First-principles data

- tetragonal silver copper titanium telluride (Ag2Cu2TiTe4) (I-42m), +0.75% isotropic strain within the (001) plane: WC calculated band gap 0.99 eV
- orthorhombic rubidium palladium sulfide (Rb2PdS2) (Immm), +1% uniaxial deformation along [100], cell otherwise fixed: PBE0+SOC calculated band gap 2.94 eV
- orthorhombic indium gallium oxide (InGaO3) (Pna21): DFT (r2SCAN) calculated band gap 2.26 eV; vs lab value: InGaO3 (β-Ga2O3 type, C2/m): band gap 3.3 eV (approximate)
- orthorhombic La3BO3N2 (Pnma): hybrid DFT (HSE06) calculated band gap 2.15 eV
- triclinic Ba2B10O17 (P-1), structure relaxed at the r²SCAN level: HISS calculated band gap 8.58 eV
- Bi2SiO5 (Pnma): hybrid DFT (HSE06) calculated band gap 3.78 eV
- orthorhombic Co2Pt2NiAl5 intermetallic (Amm2), [010] axis strained uniaxially by +2.4%: vdW-DF-cx calculated band gap 0.00 eV
- cubic BiSb4S8 (F-43m): r²SCAN+rVV10 calculated band gap 0.00 eV
- trigonal Ge2Sb2Se5 (P-3m1): GW (G0W0 from r²SCAN) calculated band gap 0.51 eV
- Heusler ZrRu2Sn, +1% isotropic strain within the (001) plane: MS2 (remark: doubtful: the gap is so narrow that the bands may be crossed or inverted) calculated band gap 0.11 eV
- orthorhombic CaZrO3 (Pnma): CAM-B3LYP calculated band gap 8.87 eV
- monoclinic cesium lithium thorium telluride (Cs2Li2ThTe4) (C2/m): hybrid DFT (HSE06) calculated band gap 2.07 eV
- tetragonal Hf2RuRh intermetallic (P4/mmm), (110)-oriented surface, 6.8 Å thick: vdW-DF3-opt2 calculated band gap 0.00 eV
- CdPtO2(OH)2 (C2/c): hybrid DFT (HSE06) calculated band gap 3.78 eV
- Li4AgBr5 (P3m1): r²SCAN+rVV10 calculated band gap 2.56 eV
- monoclinic cesium bismuth plutonium telluride (Cs3BiPu2Te6) (C2/m): hybrid DFT (HSE06) calculated band gap 2.19 eV
- trigonal barium lead manganese oxide (Ba2PbMnO6) (P-3m1), ↑↑↓ spin order: optPBE-vdW calculated band gap 1.03 eV
- tetragonal U2Ir2Sn intermetallic (P4/mbm): HISS calculated band gap 0.00 eV
- trigonal HgAlSBr (P3m1): HSE06+D3 calculated band gap 2.08 eV
- tetragonal Ba2Pt4ZnIn3 intermetallic (P-4m2): DFT (r2SCAN) calculated band gap 0.00 eV
- trigonal CdBe7S5Se3 (P3m1): GLLB-SC calculated band gap 3.33 eV
- SrWF6 (R-3): hybrid DFT (HSE06) calculated band gap 2.09 eV
- orthorhombic lanthanum indium telluride (LaInTe2) (Amm2): hybrid DFT (HSE06) calculated band gap 0.45 eV
- orthorhombic lead mercury chloride (Pb2HgCl6) (Pnnm): r²SCAN+rVV10 calculated band gap 2.92 eV
- tetragonal barium platinum sulfide (BaPt2S3) (P41212): hybrid DFT (HSE06) calculated band gap 2.32 eV
- triclinic magnesium molybdate (P-1): DFT (r2SCAN) calculated band gap 4.70 eV; vs lab value: MgMoO4 (C2/m): optical gap 4.97 eV (the energy at which the edge's Urbach tails converge, from 100 to 500 K, by optical absorption, on a single crystal)
- tetragonal cobalt silicide (Co5Si) (P4/mmm), (110)-oriented surface, 7.3 Å thick: hybrid DFT (HSE06) calculated band gap 0.00 eV
- Sr6C (P-1): DFT (r2SCAN) calculated band gap 0.00 eV
- trigonal titanium niobium gallium carbide (TiNbGaC) (P-3m1): SCAN+rVV10 calculated band gap 0.00 eV
- ScBr4 (C2/m): hybrid DFT (HSE06) calculated band gap 3.08 eV
- orthorhombic ordered Ga0.75Al0.25P0.5Sb0.5 (Cmm2), [001] axis strained uniaxially by +1.5%: GW (G0W0 from HSE06) calculated band gap 1.07 eV
- EuB2H6 (C2/m): DFT (r2SCAN) calculated band gap 0.79 eV